Computed values

Task: estimate the HLE16 result for ordered NaInSi0.5Ge1.5O6 (P1, triclinic).
Answer: calculated lowest direct band-gap energy E_dir 3.870 eV

Q: What does HSE06+D3(BJ) give for I1 S1 Sb1 (C2/m, monoclinic)?
A: The calculated lowest direct band-gap energy E_dir is 2.019 eV.
As measured, I1 S1 Sb1 (phase not stated) has a smallest direct gap of 2.03 eV (thermoabsorption).

Q: What does HSE give for ordered Mg0.4Cd0.4Zn0.2Se (P1, triclinic) (lattice parameters set to Mg2Cd2ZnS5 values)?
A: The calculated lowest direct band-gap energy E_dir is 2.939 eV.

Q: What does HSE06+D3 give for alpha-CF4 (C2/c, monoclinic) (ε_biax = +1% in the (001) plane)?
A: The calculated lowest direct band-gap energy E_dir is 11.82 eV, the E_strained − E_unstrained is -0.134 meV/atom and the mean in-plane normal stress in the tension-positive convention is 0.137 GPa.

Q: What does GW (G0W0 from r2SCAN) give for ordered In0.75Ga0.25P0.5Sb0.5 (C2, monoclinic)?
A: The calculated lowest direct band-gap energy E_dir is 0.828 eV.

Task: estimate the SCAN0 result for Bi1 Lu2 O6 Sb1 (R3, rhombohedral) (ε_biax = -1% in the (0001) plane).
Answer: calculated lowest direct band-gap energy E_dir 5.078 eV

Task: estimate the HSE result for O1 Si1 Sr3 (Imma, orthorhombic).
Answer: calculated lowest direct band-gap energy E_dir 0.556 eV
Measurements on O1 Si1 Sr3 (Pnma) find an optical gap of 0.84 eV (from a Tauc plot for a direct gap, at room temperature, by diffuse reflectance, on a pressed powder).

Q: What does r²SCAN give for B4 Ga3 P7 (I-4m2, tetragonal) (under an applied pressure of 1.5 GPa)?
A: The calculated lowest direct band-gap energy E_dir is 0.610 eV.

Q: What does LAK give for ordered In0.25Ga0.75P (R3m, rhombohedral)?
A: The calculated lowest direct band-gap energy E_dir is 1.888 eV.

Task: estimate the HSE result for Ge1 Mg1 O6 Sc2 (P-3m1, trigonal) (ε_biax = +1.6% in the (0001) plane).
Answer: calculated lowest direct band-gap energy E_dir 0.622 eV

Task: estimate the r²SCAN result for the (001) surface of calcium magnesium germanide (CaMgGe) (Pnma, orthorhombic) (thickness t = 12.4 Å).
Answer: calculated lowest direct band-gap energy E_dir 0.238 eV

Q: What does HSE give for Ag1 Au1 Cl5 F1 Rb2 (Fmm2, orthorhombic)?
A: The calculated lowest direct band-gap energy E_dir is 1.917 eV.

Task: estimate the HSE result for Ga4 P4 S1 Zn1 (R3m, rhombohedral) ((11-20) in-plane biaxial strain of +1.5%, no out-of-plane cell relaxation).
Answer: calculated lowest direct band-gap energy E_dir 2.331 eV

Q: What does PBE0 give for C50H48N6O2 (P-1, triclinic)?
A: The calculated lowest direct band-gap energy E_dir is 1.794 eV.

Q: What does HSE give for 4H-SiC?
A: The calculated lowest direct band-gap energy E_dir is 4.441 eV.
As measured, SiC (3C, F-43m) has a smallest direct gap of 5.8 eV (X5v-X1c critical point transition, assigned with band calculation, reflectivity).

Task: estimate the HSE result for Ge2 Si1 (I-4m2, tetragonal).
Answer: calculated lowest direct band-gap energy E_dir 1.077 eV